Calculated properties

Compound	Symmetry	System	Theory	Volume per atom [A^3/atom]	expt.
Mg0.767Cd0.233CN2	R-3m, no. 166	random alloy	r2SCAN meta-GGA	11.4	-
V7S8	C2, no. 5	-	r2SCAN meta-GGA	16.1	-
D1a WNi4	-	-	SevenNet-l3i5 (machine-learned potential)	11.7	volume 11.67 Å³/atom (diffraction)
Mo2Ge	P4/nmm, no. 129	-	DFT (PBEsol)	15.4	-
K2CoSi3O8	P1, no. 1	-	r2SCAN+U	14.5	-
Sr4CoTiO8	Cmmm, no. 65	-	r2SCAN+U	13.0	-
HfTi2Se	Cmcm	-	r2SCAN meta-GGA	17.4	-
InTe	Fm-3m, no. 225	-	DFT-LDA	28.5	volume 29.22 Å³/atom (diffraction)
Cs4Ca2TeS3	Cm, no. 8	-	PET-OMat-S (machine-learned potential)	42.1	-
CdSn3Se4	P4/mmm, no. 123	-	HSE03	26.3	-
C6H8MnN2O4S	Cmcm	-	r2SCAN+rVV10	9.0	volume 9.43 Å³/atom (293 K, diffraction)
NiAs-type VTe	-	-	HSE06+D3	21.6	volume 20.61 Å³/atom (diffraction)
Tl2HgSiSe4	I-42m, no. 121	+1.5% (100) biaxial strain	PET-OMat-S (machine-learned potential)	29.3	-
NbVO4	P2/c, no. 13	-	r2SCANh	10.8	-
SrYPd4	F-43m	-	r2SCAN meta-GGA	19.4	-
SrPt3P	I4mm, no. 107	-	r2SCAN meta-GGA	18.3	-
Ag2CrF6	P42/mnm	-	r2SCAN+U	14.1	-
SrZnO2	Cmcm, no. 63	-	r2SCAN meta-GGA	13.8	SrZnO2 (Pnma): volume 13.90 Å³/atom (diffraction)
MgPt2B	P6222, no. 180	-	r2SCAN meta-GGA	14.9	-
WSeF2	Cmme	-	r2SCAN+U+rVV10	17.5	-
Zn2Ga5Al2	Ima2, no. 46	-	r2SCAN meta-GGA	17.6	-
WAlN2	P3m1	-	r2SCAN meta-GGA	11.1	-
K4Na2Co2O5	P42/mnm	-	r2SCAN+U	18.2	-
Sr2CrHfO6	I4/m, no. 87	-	r2SCAN+U	12.4	-
LaNiZn	P-62m	-	DFT (PBEsol)	19.0	-
Cu8Ti3	C2/m, no. 12	-	r2SCAN meta-GGA	12.8	-
LiPbPuCl6	P-31c, no. 163	-	r2SCAN+U	28.0	-
FeCoPt4Ni2	I4/mmm, no. 139	-	MACE-MPA-0 (machine-learned potential)	13.6	-
Ti8Si3N10	R3m, no. 160	-	r2SCAN meta-GGA	10.4	-
CrMn4Co10Ga5	R-3m, no. 166	-	r2SCAN meta-GGA	11.5	-
W2N	Pmmn, no. 59	-	PET-OMat-S (machine-learned potential)	12.2	-
L12 CrPt3	Pm-3m	-	HSE06 hybrid DFT	14.8	volume 14.52 Å³/atom (diffraction)